First-principles data

compound  space group  system  functional  result  expt.
Mo4Te5S3  Cm  +3% shear strain between [001] and [010]  DD-r²SCANH  calculated minimum vertical band gap 1.320 eV  -
B-tantalum(V) oxide  -  -  HISS  calculated minimum vertical band gap 5.761 eV  Ta2O5 (Amm2): band gap 4.0 eV (powder, diffuse reflectance)
Ba2GeO4  I4/mmm  (001) surface, 19.4 Å film  HSEsol  calculated minimum vertical band gap 3.526 eV  -
Sn₃Ca₂O₈  C2/m, #12  +1% uniaxial strain along [010]  DD-r²SCANH  calculated minimum vertical band gap 5.984 eV  -
TiGeO4  I-4m2  -  HSE06 hybrid DFT  calculated minimum vertical band gap 4.342 eV; arithmetic mean of the Voigt and Reuss shear moduli 78.60 GPa; VRH Young's modulus 209.8 GPa; stiffness matrix element C11 372.4 GPa; stiffness matrix element C12 128.5 GPa; stiffness matrix element C13 158.7 GPa  -
carbonyl sulphide (COS)  R3m, #160  -  DSH  calculated minimum vertical band gap 8.949 eV  -
GaCu₂BTe₄  I-4, #82  +0.5% uniaxial strain along [100]  r²SCAN+D4  calculated minimum vertical band gap 1.284 eV  -
disodium selenate (Na₂SeO₄)  Cmcm, #63  +0.75% uniaxial strain along [010]  GLLB-SC  calculated minimum vertical band gap 6.991 eV  -
Bi₂Ag₃K₃  R-3m, #166  -  DFT (PBEsol)  calculated minimum vertical band gap 0.966 eV  -
BeLiP  P4/nmm, #129  -  GW (G0W0 from PBE)  calculated minimum vertical band gap 2.413 eV  -
wolframite-type GaTaO4  P2/c  -2% biaxial strain in the (010) plane  HSE06 hybrid DFT  calculated minimum vertical band gap 5.549 eV; energy difference ΔE with respect to the unstrained lattice 10.47 meV atom⁻¹; average in-plane normal stress (+ tensile, − compressive) -7.981 GPa  -
MgCa₄Te₅  R-3m, #166  -  DFT (PBEsol)  calculated minimum vertical band gap 2.258 eV  -
Al₄PbSb₄S  R3m, #160  -  DFT (PBEsol)  calculated minimum vertical band gap 0.915 eV  -
Cd₂OS  Cm, #8  (010) face, 3.9 Å film  HISS  calculated minimum vertical band gap 3.528 eV  -
IrZrLiGe  F-43m, #216  -  DD-PBE0  calculated minimum vertical band gap 2.341 eV  -
RhC6N6H3  P-31m  -  HSE06 hybrid DFT  calculated minimum vertical band gap 7.113 eV; direction-averaged hole mass mh (harmonic mean) 2.697 m₀  -
MgSrO₂  P4/nmm, #129  -  HSE06 hybrid DFT  calculated minimum vertical band gap 4.965 eV  -
ZnS  P63mc  +1.5% uniaxial strain along [1-100]  DFT (PBEsol)  calculated minimum vertical band gap 2.027 eV  unstrained ZnS (zincblende, F-43m): band gap 3.54 eV (300 K, direct)
Sn₂CaS₅  P-1, #2  (110) face, 7.7 Å film  r2SCAN meta-GGA  calculated minimum vertical band gap 1.041 eV  -
Ba₂SBr₂  R-3m, #166  -  HSE06 hybrid DFT  calculated minimum vertical band gap 4.510 eV  -
In₂B₂PAs₃  Cm, #8  +0.75% biaxial strain in the (010) plane  HSE06 hybrid DFT  calculated minimum vertical band gap 0.448 eV  -
copper zinc tin selenide (Cu₂ZnSnSe₄)  Pmn2₁, #31  -  HSE06 hybrid DFT  calculated minimum vertical band gap 0.717 eV  Cu2ZnSnSe4 (tetragonal, I-4): band gap 1.0 eV
beta-copper(I) gallium oxide  -  -0.8% uniaxial strain along [001]  HSE06 hybrid DFT  calculated minimum vertical band gap 1.306 eV; median photon energy of the optical transitions 7.028 eV  unstrained CuGaO2 (Pna21): band gap 1.47 eV (powder, diffuse reflectance absorption edge)
Sr₆S₅Se  C2/m, #12  +1.5% biaxial strain in the (001) plane  HSE06 hybrid DFT  calculated minimum vertical band gap 3.797 eV; energy difference ΔE with respect to the unstrained lattice 3.585 meV atom⁻¹; average in-plane normal stress (+ tensile, − compressive) 1.343 GPa  -